Simulation summary

Calculations on cubic TiNbTa4 (F-43m) with HSE06 yield a wavenumber of the lowest-lying optical phonon at the Brillouin zone centre (negative if imaginary) of -92.76 cm^-1. With r2SCAN, we obtain for tetragonal HfPd8 (I4/mmm) a formation enthalpy of -0.46 eV/atom. With r2SCAN, we obtain for rhombohedral Ce3Rh2 (R-3) a magnetization M of 0.00 μ_B/atom. Calculations on holes in tetragonal InTe (I4/mcm) with HSE06+SOC yield an absolute Seebeck coefficient S(T = 300 K) at doping level N = 1e+18 cm⁻³ of 177 μV/K, an absolute Seebeck coefficient S(T = 300 K) at doping level N = 1e+19 cm⁻³ of 185 μV/K and an absolute Seebeck coefficient S(T = 300 K) at doping level N = 1e+20 cm⁻³ of 49 μV/K. With HSE06, we obtain for Al on Si's site in β-Si3N4 (P63/m) a total magnetization for charge state q = 0 of 1 μ_B and a total magnetization for charge state q = -1 of 0 μ_B. With r2SCAN, we obtain for rhombohedral caesium hexafluoroosmate(V) (R-3m) a mean Os spin magnetic moment including the spin polarization it induces of 3 μ_B. Calculations on ungemachite (K3Na8Fe(NO3)2(SO4)6·6H2O) with r²SCAN+SOC yield a spin magnetization of 0.07 T. Calculations on tetragonal LaPdAlSi2 (I-4m2) with r2SCAN yield a calculated density of 5.94 g cm⁻³. With r2SCAN, we obtain for cubic Zr4MoNi (F-43m) a real part of the dielectric function at 633 nm of -2.1 and an imaginary permittivity ε″ at 633 nm of 24. Calculations on hexagonal Mg2Ti3O8 (P63mc) with r2SCAN yield a switching energy barrier ΔE (upper limit) of 455 meV/atom, a potential-well depth of the polar phase (upper limit) of 168 meV/atom, an upper bound on the theoretical polarization switching field of 761 MV/cm and an E_nonpolar − E_polar of 168 meV/atom. Calculations on the (10-10) surface of hexagonal Dy3CoAlS7 (P63) (top layer half a plane of Co, then S, S, S, Dy, Dy, S, AlS, Dy, S, S, S, S, Dy, AlS, S, Dy, Dy, S, S, S and 2 Co, from the bulk band edges) with r2SCAN (remark: 4f levels left out) yield a surface electron affinity of 5.18 eV. Calculations on rhombohedral MoS2(0001) on a BaSiN2(010) substrate with r²SCAN+rVV10 yield an interfacial work of separation of 0.56 J/m^2, a closest atomic contact across the interface of 3.36 angstrom and an interface dipole of 2.76 eV. In experiments on CaCuP2O7 (P21/c), the volume is 11.77 Å³/atom (diffraction). With B3LYP, we obtain for CaCuP2O7 (P21/c) a volume per atom of 12.3 A^3/atom. With r2SCAN, we obtain for TaNi2Ga on ZnO(0001) a specific interface energy γ_i of -0.80 J/m^2. With r2SCAN, we obtain for Nb6Mo3Rh (P21/m) an electric field gradient V_zz at Rh of -1.97 ×10²¹ V/m² and an EFG asymmetry (Rh) of 0.63. Calculations on the (10-10) surface of IrZnGa (P-62m) (20.5 Å film) with HSE06 (remark: doubtful: it includes the strain energy of another functional's geometry) yield a surface energy of 1.47 J/m^2. Calculations on orthorhombic CaAgF3 (Cmmm) with HSE06 yield a calculated electronic band gap of 3.59 eV. With r2SCAN, we obtain for orthorhombic Sr4Pt3Ag (Pmm2) a bulk modulus B of 50 GPa. With r2SCAN, we obtain for the (11-1) surface of monoclinic ScNi3Zn9 (C2/m) (NM calculation) a surface energy of 1.46 J/m^2. Calculations on tetragonal Ho2Au2Sn (P42/mnm) with r2SCAN yield a mean imaginary part of the interband dielectric function from 800 to 2500 nm of 42. Calculations on neutral antisite Al on the Cu sublattice (site 1 of 2) in tetragonal Cu3AlS4 (I-42m) (40-atom simulation cell) with r2SCAN yield a mean outward relaxation of the nearest neighbours around the defect of 0.003 angstrom and a maximum host-atom displacement of 0.062 angstrom. Calculations on spinel magnesium indium selenide with r²SCAN+rVV10 yield an electric field gradient V_zz at Mg of 0.00 ×10²¹ V/m², an electric field gradient V_zz at In of -0.65 ×10²¹ V/m², an EFG asymmetry (In) of 0.00, an In quadrupolar coupling constant C_Q (absolute value) of 12.1 MHz, a position of the highest-frequency peak in the indium NQR spectrum of 2.02 MHz and an electric field gradient V_zz at Se of -0.87 ×10²¹ V/m². Calculations on the Ba0.5Sr0.5ZrO3–Ba0.5Pb0.5TiO3 heterointerface on Ba0.5Ca0.5HfO3(001) with a dielectric-dependent hybrid+SOC (remark: this method failed a lab check: barrier for electrons) yield a barrier height for electrons going from Ba0.5Sr0.5ZrO3 to Ba0.5Pb0.5TiO3 of -1.752 eV. With r²SCAN+rVV10 with HSE06 band edges, we obtain for a Hg interstitial in orthorhombic Hg2GeO4 (Fddd) (atomic chemical potentials pinned by the products of host decomposition) (remark: further charges may be stable) an E_f(q = 0, E_F = E_VBM) of 3.20 eV. Calculations on triclinic C10H14F6N2O4V2 (P-1) with r²SCAN+rVV10 yield a calculated minimum direct band gap of 0.53 eV. Calculations on monoclinic Ag5BiSe4 (C2/m) with r²SCAN shifted to the HSE06 gap yield a static index of refraction (electronic only) of 3.76, a high-frequency dielectric constant of 14.2, an index of refraction n for 589 nm light of 4.32, an optical birefringence (λ → ∞) of 0.125, a Δn(589 nm) of 0.599 and an energy at which direct absorption first reaches 1 per micrometre of 1.20 eV. Calculations on trigonal InMnGaF6 (P312) ((0001)-plane biaxial strain: -3%) with r²SCAN+rVV10 yield a maximum spin magnetic moment on a single atom of 4.404 μ_B, an energy difference ΔE with respect to the unstrained lattice of 7.811 meV/atom and an average in-plane stress (tensile positive) of -2.563 GPa. With r2SCAN, we obtain for triclinic BiNb5O15 (P-1) a bulk modulus B of 116 GPa. Calculations on tetragonal WNbCu3Al3 (P4mm) with PBEsol yield an average DOS within approximately ±0.2 eV of the Fermi level of 0.623 states/eV per atom, a shear modulus (VRH average) of 68.59 GPa, a VRH-averaged elastic modulus E of 179.6 GPa, a second-order elastic constant C11 of 210.7 GPa, a second-order elastic constant C12 of 148.6 GPa and a second-order elastic constant C13 of 120.8 GPa. With HSE06+SOC, we obtain for holes in the valence band of hexagonal Sr3Ca3As4P2 (P-62m) an absolute Seebeck coefficient S(T = 300 K) at doping level N = 1e+18 cm⁻³ of 411 μV/K, an absolute Seebeck coefficient S(T = 300 K) at doping level N = 1e+19 cm⁻³ of 221 μV/K, an absolute Seebeck coefficient S(T = 300 K) at doping level N = 1e+20 cm⁻³ of 84 μV/K and an absolute Seebeck coefficient S(T = 300 K) at doping level N = 1e+21 cm⁻³ of 29 μV/K. Calculations on monoclinic CuBSe2 (C2/m) with MS-PBEl yield an average DOS within approximately ±0.4 eV of the Fermi level of 0.188 states/eV per atom. With r²SCAN+rVV10 with HSE06 band edges, we obtain for a Mg(0001)/RbSmO2(0001) Schottky contact (remark: this method failed a lab check: a barrier's change between two metals on one substrate; 4f levels left out) a Φ_Bn of 4.18 eV and a Φ_Bp of 0.703 eV.